Formula & Space group & System & Theory & Mean atomic volume [A^3/atom] & experiment \\
\hline
PuTlNa₂Cl₈ & P2/m & - & r2SCAN+U & 28 & - \\
RuBaN₃ & Cmcm & - & r2SCAN & 16 & - \\
Ga₃FeSr & Pm3̄m & - & r2SCAN & 20 & - \\
SnMgNa₂S₄ & I4̄ & - & r2SCAN & 26 & - \\
MoWTa₂ & F4̄3m & - & TPSS & 17 & - \\
half-Heusler RhTiSb & - & - & r2SCAN & 19 & - \\
Zn₃AuMg₂ & R3̄m & - & PET-OMat-S (machine-learned potential) & 17 & - \\
SnGeSSe₃ & Cm & - & r2SCAN+D3(BJ) & 24 & - \\
Pd₆LuNaO₈ & Pm3̄ & - & r2SCAN & 12 & - \\
ZnCd₃Br₈ & R3̄m & - & r2SCAN+rVV10 & 28 & - \\
SnGa₄Au₃Ca₂ & P4̄m2 & - & r2SCAN & 21 & - \\
cupric selenite & Pbca & - & r2SCAN+U & 13 & CuSeO3 (P-1): volume 13.20 Å³/atom (diffraction) \\
Y2Co15Al2 & R-3m & - & r2SCAN & 13 & - \\
Al₅₉Mo₁₀Ti₁₁ & P2/m & - & r2SCAN & 15 & - \\
PtLi₈O₆ & R3̄ & - & r2SCAN & 8 & - \\
IrTaTi₂ & P4₂/mmc & - & HSEsol & 16 & - \\
zirconium monosulfide & P4/nmm & ε_biax = -1.5% in the (110) plane & vdW-DF3-opt2 & 17 & unstrained ZrS (P4/nmm): volume 19.88 Å³/atom (diffraction) \\
CdI2-type vanadium(II) iodide & P3̄m1 & - & BEEF-vdW & 35 & - \\
CaMgVI6 & P312 & - & r2SCAN+D3(BJ) & 36 & - \\
Pd₃MnO₆ & Cmmm & - & HISS & 11 & - \\
thortveitite-type indium digermanate & - & ε_biax = +1.5% in the (001) plane & vdW-DF & 14 & unstrained In2Ge2O7 (C2/m): volume 12.54 Å³/atom (diffraction) \\
Li3TaSe2Te2 & Cmm2 & - & r2SCAN & 33 & - \\
Ga₄ZnCu & Pmma & - & r2SCAN & 16 & - \\
Ge4SiC3 & Pmm2 & - & rev-vdW-DF2 & 18 & - \\